Calculated properties

Hf2PbSiO8 (space group I-4m2) by DFT (PBE) -> formation energy per atom -2.5 eV atom⁻¹
Ni2O2(OH) (space group No. 36) by r2SCAN+U -> magnetic moment per atom 0.0 Bohr magnetons per atom
γ-VH2 by DFT (r2SCAN) -> electronic DOS in a window of about ±0.2 eV centered on the Fermi energy 0.454 states/eV per atom, mean magnitude of the group velocity on the Fermi surface 3.567 10⁵ m/s
TiNbMoAl5 (space group No. 123) by DFT (PBEsol) -> electronic DOS in a window of about ±0.2 eV centered on the Fermi energy 0.598 states/eV per atom
Tl2BiF5 (space group No. 38) by r2SCAN+rVV10 -> density 8.06 g/cm^3, atomization energy per atom 3.72 eV atom⁻¹
TiCuSiAs (space group No. 129) by DFT (r2SCAN) -> plasma energy ħω_p (r2SCAN) 3.18 eV, electrical resistivity of a square nanowire 8 nm wide at room temperature (r2SCAN) 47.8 uOhm cm, r2SCAN electron-phonon resistivity at 77 K in the Ziman approximation 2.07 uOhm cm, temperature coefficient of the phonon-limited resistivity at room temperature in r2SCAN 0.41 % per K, r2SCAN Drude scattering time τ at room temperature 20.3 fs, resistivity anisotropy ρ_max/ρ_min (r2SCAN) 2.97
Na2CoGaO4 (space group No. 12), +1.6% uniaxial strain along [010] by DFT (PBEsol) -> elastic strain energy 2.156 meV/atom, σ_uniaxial (tensile > 0) 4.388 GPa
LiMgPd2Sb2 (space group No. 115), anion: Sb by DFT (r2SCAN) -> ΔE_rxn for hydrolytic decomposition yielding SbH3 -1.48 eV per H₂O
α-Cs2CdI4 (space group No. 11) by r2SCAN+rVV10 -> computed band-gap energy 3.2 eV
AlB2-type YB2, +1.5% biaxial strain in the (10-10) plane by PET-MAD-S 1.6 (machine-learned potential) -> lowest Γ-point phonon frequency excluding acoustic modes (imaginary reported as negative) 309.4 cm-1
ZrTiO4 (space group P21212) by MACE-MPA-0 (machine-learned potential) -> V/N 12 Å^3/atom
Mg2Zr (space group No. 164) by DFT (r2SCAN) -> density 3.45 g/cm^3, atomization energy per atom 2.99 eV atom⁻¹, DOS at the Fermi level 0.507 per eV per atom
TaOF3 (space group Immm) by r2SCAN+rVV10 -> density 6.72 g/cm^3, atomization energy per atom 6.11 eV atom⁻¹
cubic BAs (space group No. 216), +1.12% shear strain between [110] and [001] by DFT (PBEsol) (remark: without LO-TO splitting) -> ω_max(Γ) 697 cm-1; vs experimental value: unstrained BAs (zinc blende, F-43m): highest zone-centre phonon 698 cm⁻¹ (single crystal, 294 K, Raman spectroscopy)
alpha-CdSO4 (space group Pmn21) by rev-vdW-DF2 -> density 4.67 g/cm^3, energy relative to the most stable decomposition products -87 meV/atom; vs experimental value: density 4.691 g/cm³ (293 K)
Al2InN3 (space group No. 164) by DFT (PBEsol) -> density 6.016 g/cm^3, ⟨d_NN⟩ 2.097 Å, cell length a 3.003 Å, length of lattice vector c 7.450 Å, mean Al-site bond distance (CN = 6) 2.072 Å
Au2BiSn (space group No. 187) by DFT (r2SCAN) -> density 12.21 g/cm^3, ⟨d_NN⟩ 2.851 Å, cell length a 4.487 Å, length of lattice vector c 5.629 Å, mean Bi-site bond distance (CN = 6) 2.963 Å
defect pyrochlore CsW2O6 by r2SCAN+rVV10 -> V/N 15 Å^3/atom
MgIr2 (space group No. 194) by DFT (r2SCAN) -> compression modulus 217 GPa
Na5Co7F24 (space group No. 2) by r2SCAN+U -> formation energy per atom -2.4 eV atom⁻¹
Hf2P3Se (space group No. 99) by DFT (r2SCAN) -> formation energy per atom -1.1 eV atom⁻¹
Ni3Al6Si (space group Fmm2) by DFT (r2SCAN) -> density 4.33 g/cm^3, energy relative to the most stable decomposition products 30 meV/atom, atomization energy per atom 4.47 eV atom⁻¹, DOS at the Fermi level 0.20 per eV per atom
chalcopyrite-type ZnSnSb2 by mBJ -> computed TB-mBJ direct–fundamental bandgap difference ΔE_g 0.00 eV
K5Na3Pt4As8 (space group No. 25) by r2SCAN+rVV10 -> density 5.42 g/cm^3, energy relative to the most stable decomposition products 39 meV/atom, atomization energy per atom 3.41 eV atom⁻¹
MoTa2C3 (space group No. 164) by PET-OMat-S (machine-learned potential) -> compression modulus 315 GPa
LaLiGe (space group No. 186) by DFT (PBE) (remark: doubtful) -> electronic DOS in a window of about ±0.2 eV centered on the Fermi energy 0.124 states/eV per atom
Cu2ZnSiSe4 (space group No. 31) by hybrid DFT (HSE06) -> computed smallest direct band-gap energy E_g,dir 1.73 eV; vs experimental value: smallest direct gap 2.35 eV (wurtz-stannite, 300 K)
MgHgS2 (space group No. 115) by PBE+D3 -> formation energy per atom -0.9 eV atom⁻¹
C40 VSi2 (space group P6222), no spin by DFT (r2SCAN) -> V/N 12 Å^3/atom; vs experimental value: VSi2 (P6422): volume 12.82 Å³/atom (diffraction)
Li2HgSBr2 (space group No. 36) by r2SCAN+rVV10 -> computed smallest direct band-gap energy E_g,dir 3.86 eV
LiBa2Bi2Sb (space group No. 107) by r2SCAN+rVV10 -> density 6.79 g/cm^3, energy relative to the most stable decomposition products 85 meV/atom, atomization energy per atom 3.23 eV atom⁻¹, DOS at the Fermi level 0.47 per eV per atom
Pb2SnTiO6 (space group No. 123) by MACE-MPA-0+D3(BJ) (machine-learned potential) (remark: without LO-TO splitting) -> ω_max(Γ) 728 cm-1